compound	symmetry	system	theory	remark	result	experiment
tetragonal YRhGe3	I4mm	-	DFT-r2SCAN	-	energy above hull 64 meV/atom; cohesive energy 4.89 eV/atom; states at Fermi level 0.27 per eV per atom; unenhanced Sommerfeld coefficient 3.25 mJ/(mol K²); density 7.21 g/cm³	-
orthorhombic LaNiSn2	Cmcm	-	DFT-r2SCAN	-	vibrational entropy (50 K) 22.8 J/(mol K); vibrational entropy (100 K) 64.0 J/(mol K); vibrational entropy (200 K) 122.8 J/(mol K); vibrational entropy (298 K) 160.4 J/(mol K); vibrational entropy (600 K) 228.8 J/(mol K); vibrational entropy (1000 K) 279.6 J/(mol K)	-
orthorhombic Sr2Cu3O5	Cmmm	-	PBEsol+DMFT	-	electronic heat capacity coefficient γ 10.32 mJ/(mol K²)	-
orthorhombic Er3Os	Pnma	-	DFT-r2SCAN	4f levels left out	energy above hull 0.0 meV/atom; states at Fermi level 0.62 per eV per atom; unenhanced Sommerfeld coefficient 5.80 mJ/(mol K²); density 11.32 g/cm³; formation energy with spin-orbit coupling -0.348 eV/atom	-
NiSi	Pmmn	+3.38% shear strain between [001] and [010]	PBEsol+DMFT	-	electronic heat capacity coefficient γ 1.378 mJ/(mol K²)	unstrained NiSi (Pnma): Sommerfeld coefficient = 1.73 mJ/(mol K²)
RuCuAl2	Cmme	-	PBEsol+DMFT	-	electronic heat capacity coefficient γ 5.788 mJ/(mol K²)	-
Nd2CoMnO6	P21/c	-	r²SCAN+U	-	isochoric heat capacity (50 K) 28 J/(mol K); isochoric heat capacity (100 K) 79 J/(mol K); isochoric heat capacity (200 K) 158 J/(mol K); isochoric heat capacity (298 K) 197 J/(mol K); isochoric heat capacity (600 K) 234 J/(mol K); isochoric heat capacity (1000 K) 244 J/(mol K)	-
orthorhombic SrZnO2 (strontium zinc oxide)	Pnma	-	DFT-r2SCAN	-	vibrational entropy (50 K) 6.4 J/(mol K); vibrational entropy (100 K) 26.4 J/(mol K); vibrational entropy (200 K) 66.8 J/(mol K); vibrational entropy (298 K) 98.4 J/(mol K); vibrational entropy (600 K) 162.0 J/(mol K); vibrational entropy (1000 K) 211.6 J/(mol K)	-
Pt3Al crystal	-	-	DFT-r2SCAN	-	volume change on forming from the elements -4.54 %; heat of formation -284.36 kJ/mol; energy above competing phases -22.12 kJ/mol; Young's modulus 226.100 GPa; bulk modulus 240.9 GPa; shear modulus 84.1 GPa	-
tetragonal BaMg12	I4/mmm	-	DFT-r2SCAN	-	energy above hull 10 meV/atom; cohesive energy 1.78 eV/atom; states at Fermi level 0.38 per eV per atom; unenhanced Sommerfeld coefficient 11.6 mJ/(mol K²); density 2.15 g/cm³	-
hexagonal Ba2Au2SnAs	P-6m2	-	DFT-r2SCAN	-	energy above hull 23 meV/atom; cohesive energy 3.76 eV/atom; states at Fermi level 0.39 per eV per atom; unenhanced Sommerfeld coefficient 5.52 mJ/(mol K²); density 7.99 g/cm³; formation energy with spin-orbit coupling -0.927 eV/atom	-
hexagonal NbPtAl	P-62m	-	PBEsol+DMFT	-	electronic heat capacity coefficient γ 7.869 mJ/(mol K²)	-
HfTi2VSe8	P2/m	-	PBEsol+DMFT	-	electronic heat capacity coefficient γ 52.43 mJ/(mol K²)	-
rhombohedral Rb4ZnSb2	R-3m	-	r²SCAN+rVV10	-	isochoric heat capacity (50 K) 122.5 J/(mol K); isochoric heat capacity (100 K) 154.7 J/(mol K); isochoric heat capacity (200 K) 168.7 J/(mol K); isochoric heat capacity (298 K) 171.5 J/(mol K); isochoric heat capacity (600 K) 173.6 J/(mol K); isochoric heat capacity (1000 K) 174.3 J/(mol K)	-
orthorhombic LaPt3Al2	Cmcm	-	DFT-r2SCAN	-	energy above hull 31 meV/atom; cohesive energy 5.85 eV/atom; states at Fermi level 0.51 per eV per atom; unenhanced Sommerfeld coefficient 7.14 mJ/(mol K²); density 11.4 g/cm³; formation energy with spin-orbit coupling -1.128 eV/atom	-
orthorhombic NaBNH5 (sodium amidoborane)	Pbca	-	r²SCAN+rVV10	-	vibrational entropy (50 K) 9.6 J/(mol K); vibrational entropy (100 K) 30.4 J/(mol K); vibrational entropy (200 K) 68.0 J/(mol K); vibrational entropy (298 K) 98.4 J/(mol K); vibrational entropy (600 K) 172.0 J/(mol K); vibrational entropy (1000 K) 244.8 J/(mol K)	-
triclinic Cr2Rh9Pt	P-1	-	DFT-r2SCAN	-	energy above hull 29 meV/atom; cohesive energy 5.24 eV/atom; states at Fermi level 1.02 per eV per atom; unenhanced Sommerfeld coefficient 28.8 mJ/(mol K²); density 12.32 g/cm³; formation energy with spin-orbit coupling -0.102 eV/atom	-
rhombohedral CoAgCu3	R3m	-	PBEsol+DMFT	-	electronic heat capacity coefficient γ 48.515 mJ/(mol K²)	-
cubic Na6Fe3(PO4)4	I-43d	element: Na	a learned potential, harmonic, on a structure that the potential relaxed and DFT didn't	-	ratio of the lowest phonon gap's upper edge to its lower (1 if there is no gap) by a learned potential 1.25; zero-point energy by a learned potential 79.3 meV per atom; vibrational entropy at 298 K by a learned potential 594 J/(mol K); mean frequency of Na's vibrations by a learned potential 181 cm⁻¹; root-mean-square displacement of Na along one axis at 298 K by a learned potential 0.158 Å	-
orthorhombic Sc3Mn2Si3	Cmcm	-	DFT-r2SCAN	-	energy above hull 2 meV/atom; cohesive energy 4.79 eV/atom; states at Fermi level 0.61 per eV per atom; unenhanced Sommerfeld coefficient 11.44 mJ/(mol K²); density 4.04 g/cm³	-
Ta3V3Pt2	Pmm2	-	DFT-r2SCAN	-	energy above hull 20 meV/atom; cohesive energy 6.61 eV/atom; states at Fermi level 0.68 per eV per atom; unenhanced Sommerfeld coefficient 12.72 mJ/(mol K²); density 14.31 g/cm³; formation energy with spin-orbit coupling -0.469 eV/atom	-
tetragonal Y5CoHg4	P4/mmm	-	PBEsol+DMFT	-	electronic heat capacity coefficient γ 30.07 mJ/(mol K²)	-
SrSnOTe	Pnma	-	r²SCAN+rVV10	-	isochoric heat capacity (50 K) 41.2 J/(mol K); isochoric heat capacity (100 K) 66.8 J/(mol K); isochoric heat capacity (200 K) 85.2 J/(mol K); isochoric heat capacity (298 K) 92.0 J/(mol K); isochoric heat capacity (600 K) 97.6 J/(mol K); isochoric heat capacity (1000 K) 98.8 J/(mol K)	-
rhombohedral CoAg3Al3	R3m	-	PBEsol+DMFT	-	electronic heat capacity coefficient γ 20.321 mJ/(mol K²)	-